Simulation summary

[r2SCAN+U] Ni3Mn2Nb(PO4)6 [P1, No. 1]: elastic constant (C44) = 45.2 GPa, elastic constant (C55) = 44.2 GPa, elastic constant (C66) = 45.3 GPa, elastic constant (C14) = 12.2 GPa, elastic constant (C15) = -1.0 GPa, elastic constant (C16) = 11.6 GPa
[PBEsol+DMFT at 600 K with a fixed double counting] Nb2Mn3Al [P63/mmc, No. 194], double counting: fixed, bands: pbesol, kelvin: 600: magnetic ions' share of the states at the poorer edge of the gap by DMFT, taken as 0 if there is no gap or a wide band sets it = 0.00 %
[r2SCAN+rVV10] LaHBr2 [P63/mmc, No. 194], at 600 K: lattice thermal conductivity = 2.8 W/(m K), isotopically pure lattice thermal conductivity = 2.8 W/(m K), lattice thermal conductivity in 100 nm grains = 2.1 W/(m K), lattice thermal diffusivity = 1.9 mm²/s, isochoric heat capacity = 1.49 MJ/(m³ K), heat capacity weighted anharmonic linewidth percent of frequency = 3.7
[r2SCAN+U] Sr3FeTa2O9 [C2/m, No. 12]: mean Bader charge (Sr) = 1.65 e, mean Bader charge (Fe) = 1.52 e, mean Bader charge (Ta) = 2.96 e, mean Bader charge (O) = -1.38 e
[r2SCAN] YInW2N6 [C2/c, No. 15]: energy of formation = -0.72 eV/atom
[r2SCAN+rVV10] MgAuInSe3 [Cm, No. 8]: volume = 27.0 Å³/atom
[r2SCAN] zircon-type terbium vanadate: electrons per atom (filled shells, Tb 5d) = 1.1, band centre from the valence band top (filled shells, Tb 5d) = -2.57 eV, electrons per atom (filled shells, V 3d) = 2.9, band centre from the valence band top (filled shells, V 3d) = -2.98 eV, electrons per atom (filled shells, O 2p) = 4.8, band centre from the valence band top (filled shells, O 2p) = -1.91 eV
[r2SCAN] Nb6CP2 [C2/m, No. 12]: interband ε2 (3 eV) = 19, interband ε2 (5 eV) = 12
[r2SCAN+U] Sr2Fe(CO3)F5 [P21/c, No. 14]: largest spin moment within a sphere = 4.04 μB, best other order less best altermagnet = -0.4 meV per magnetic atom
[r2SCAN] CaLaGaO4 [Pnma]: spontaneous polarisation = 0.0 μC/cm²
[r2SCAN+rVV10] AlPoAt [P21/c, No. 14]: energy above hull = 0.0 meV/atom, density = 6.40 g/cm³, formation energy with spin-orbit coupling = -0.274 eV/atom
[r2SCAN] Rb3Be2F8 [R-3m]: magnetisation = 0.057 T, spin polarisation at Fermi level = -100 %
[r2SCAN] YTaAl4 [F-43m, No. 216]: energy of formation = -0.36 eV/atom
[r2SCAN+rVV10 with HSE06 band edges] MoO2 (100) [P21/c] on top of ScAlN2 (100) [Pmc21] [wurtzite (11-20)] (remark: this method failed a lab check: a barrier's change between two metals on one substrate): electron barrier = 2.55 eV, hole barrier = 1.66 eV
[r2SCAN shifted to the HSE06 gap] Ca7NbSi2N9 [P21/m, No. 11]: onset of direct absorption at 1 per μm = 3.18 eV, computed onset above band gap = 0.01 eV, onset of direct absorption at 10 per μm = 3.92 eV, direct absorption at 589 nm = 0.00 per μm, efficiency of an ideal solar cell 0.5 μm thick by direct absorption = 2.9 %
[r2SCAN] Ti3AlN [Pm-3m, No. 221]: plasma frequency = 2.11 eV, rms Fermi velocity = 1.77 ×10⁵ m/s, resistivity times mean free path = 21.0 ×10⁻¹⁶ Ω m²
[r2SCAN] RuSbTe [Pmn21, No. 31]: daylight through a 10 nm film = 27 %, width of hyperbolic range = 0.00 eV, mean interband ε2 from 800 to 2500 nm = 6.4
[GW (G0W0@r2SCAN)] 2H-molybdenum disulphide: computed band gap = 1.40 eV
[r2SCAN] TmPS [Pnma]: mean phonon frequency = 215 cm-1, Debye temperature of the mean phonon frequency = 412 K, widest phonon gap = 24 cm-1, zero point energy = 39.9 meV/atom, isochoric specific heat at 298 K = 0.291 J/(g K)
[r2SCAN] Fe2CoNi [Pmmm, No. 47]: shear modulus = 44 GPa, Young's modulus = 124 GPa
[r2SCAN+D3(BJ)] arsenic dioxide (AsO2) [P21, No. 4]: volume = 14.8 Å³/atom; vs lab value: AsO2 (Pnma): volume = 13.63 Å³/atom (diffraction)
[HSE06 + spin-orbit coupling] silver thioarsenite (Ag3AsS3) [R3c, No. 161]: undoped conductivity over relaxation time (900 K) = 5.2e-05 ×10¹⁸ per Ω m s
[PBEsol] LuGaH4F2 [I4/mmm, No. 139]: volume = 14.5 Å³/atom
[r2SCAN+rVV10] Pb2Cu(OH)2Cl3 [I41/acd]: electron density of states mass = 0.79 m_e, effective density of conduction states at 300 K = 1.7e+19 per cm³, distance to the next conduction band = 0.30 eV, hole mass = 2.8 m_e, hole density of states mass = 3.9 m_e, effective density of valence states at 300 K = 1.9e+20 per cm³